Simulation summary

Ir<sub>3</sub>Si<sub>2</sub> [P-3m1] by DFT (PBEsol) → calculated band gap E<sub>g</sub> 0.00 eV
CuGeAsS [R3m] by HSE06 hybrid DFT → calculated band gap E<sub>g</sub> 0.39 eV
MgGaSnS<sub>4</sub> [Imma] by r2SCAN meta-GGA → calculated band gap E<sub>g</sub> 0.00 eV
ordered Ti<sub>0.5</sub>Zr<sub>0.5</sub>O<sub>2</sub> [C2/m], -3% uniaxial strain along [001] by r2SCAN meta-GGA → calculated band gap E<sub>g</sub> 3.58 eV [lab value: unstrained Ti0.5Zr0.5O2 (alloy, Pbcn): band gap = 3.65 eV (diffuse reflectance at room temperature)]
ordered Sr<sub>0.8</sub>Ca<sub>0.2</sub>Se [I4/mmm] by HSE06 hybrid DFT → calculated band gap E<sub>g</sub> 3.03 eV
ZnGa<sub>2</sub>O<sub>4</sub> spinel, +3% uniaxial strain along [110] by HSE06 hybrid DFT → calculated band gap E<sub>g</sub> 4.23 eV
ordered Bi<sub>2</sub>Te<sub>0.5</sub>S<sub>2.5</sub> [P2/m] by HSE06 with spin-orbit coupling → calculated band gap E<sub>g</sub> 0.56 eV
Au<sub>2</sub>Ag<sub>4</sub>InSn<sub>3</sub> [Amm2] by HSE06 hybrid DFT → calculated band gap E<sub>g</sub> 0.00 eV
AgCoScF<sub>6</sub> [P-31c] by HSE06 hybrid DFT → calculated band gap E<sub>g</sub> 4.63 eV
Sr<sub>7</sub>CdGa<sub>16</sub>Te<sub>16</sub>Se<sub>16</sub> [P2] by HSEsol → calculated band gap E<sub>g</sub> 1.68 eV
ScRhTe [F-43m] by HSE06 hybrid DFT → calculated band gap E<sub>g</sub> 1.06 eV
In<sub>2</sub>HfI<sub>6</sub> [R-3] by HSE06 hybrid DFT → calculated band gap E<sub>g</sub> 2.47 eV